| Crystal | Space group | System | experiment | Functional | Remark | Result |
|---|---|---|---|---|---|---|
| TaMnCoAl | F-43m | - | - | HSE06 with spin–orbit coupling | - | undoped conductivity over relaxation time (900 K) 0.0050 ×10¹⁸ per Ω m s |
| C9H18N4O5 | P21 | - | - | r2SCAN+rVV10 shifted to the HSE06 gap | - | refractive index at 589 nm (at 40° from a) 1.60; refractive index at 589 nm (at 40° from c) 1.67; refractive index at 589 nm (along b) 1.69 |
| RbCu3S2 | C2/m, #12 | conduction-band electrons | - | r2SCAN with spin–orbit coupling | The undoped crystal's own electrons and holes change the coefficient by 10 μV/K or more up to 10¹⁸ per cm³ at 900 K, and the second set's often at heavier doping and lower temperature too. Those values hang on the gap, and on giving electrons and holes the same relaxation time. r2SCAN usually makes a gap too narrow. HSE06 gives these bands a gap of 1.54 eV | highest power factor over relaxation time (with a coefficient of at least 100 microvolt per K, 600 K) 5.8 ×10¹⁰ W/(m K² s); highest power factor over relaxation time (with a coefficient of at least 100 microvolt per K, 900 K) 14 ×10¹⁰ W/(m K² s) |
| largely disordered Al3Ca–amorphous HfO2 interface | - | - | - | r²SCAN | a learned potential made the glass; this method failed its lab check | effective work function 3.374 eV |
| Ba2LaZn2TaO8 | P4/mmm, #123 | - | - | HSE06 with spin–orbit coupling | - | undoped Seebeck coefficient with scattering by density of states (600 K) -748 μV/K; undoped Seebeck coefficient with scattering by density of states (900 K) -550 μV/K |
| Gd3BiRh4O14 | R-3m, #166 | - | - | r²SCAN | - | electrons per atom (filled shells, Bi 6p) 1.2; band centre from the Fermi level (filled shells, Bi 6p) -4.90 eV; electrons per atom (filled shells, Rh 4d) 7.0; band centre from the Fermi level (filled shells, Rh 4d) -3.06 eV; electrons per atom (filled shells, O 2p) 4.8; band centre from the Fermi level (filled shells, O 2p) -3.82 eV |
| CoGeAsO6 | C2/c, #15 | - | - | r2SCAN+U | - | Neel temperature 91 K; mean field temperature 118 K; Curie Weiss temperature -86 K; magnon bandwidth 16 meV; fastest magnon speed 11 km/s; slowest magnon speed 3.0 km/s |
| CdZnTe2(112) [zincblende (110)]/ZnTe(110) heterostructure | - | - | - | r2SCAN+rVV10 with HSE06 band edges | not checked against measurements | valence offset (film less substrate) 0.03 eV; conduction offset (film less substrate) -0.48 eV |
| Ba2Sr2Ca5 | C2/m, #12 | - | - | r²SCAN | - | calculated band gap 0.00 eV |
| Li2Cd5O5 | C2/m, #12 | - | - | r²SCAN | - | volume 13.4 Å³ per atom |
| Ru4Al3B2(110) surface | P4/mmm, #123 | B termination above RuAl2 | - | r²SCAN | - | tensile surface stress averaged over directions 3.8 N/m |
| NiTi martensite | - | - | - | GGA-PBEsol | - | mean distance from Ti to its 7 nearest neighbours 2.527 Å |
| AgCuInGaTe4 | I-4 | (101) surface, ending in Te over In, from the bulk band edges | - | HSE | - | surface electron affinity 4.18 eV |
| NiP3 | Im-3 | spin-orbit: if heavy | - | phonons alone in r2SCAN, at 300 K | - | phonon-limited resistivity at 300 K in r2SCAN, with any correction for spin-orbit coupling 65.44 μΩ cm; mean free path of electrons at 300 K in r2SCAN, with any correction for spin-orbit coupling 3.8 nm |
| cesium sodium iron chloride double perovskite | - | - | optical gap 2.48 eV (at 90 K, by optical absorption, on a single crystal) | HISS | - | calculated band gap 3.89 eV |
| MoNiP | P-62m, #189 | - | - | r²SCAN | - | plasma energy 2.7 eV; root mean square Fermi speed 0.19 ×10⁶ m/s; states of both spins at Fermi level 0.96 per eV per atom; electron phonon coupling lambda 0.78; transport electron phonon coupling 0.76; phonon energy below which half of the transport coupling lies 22 meV |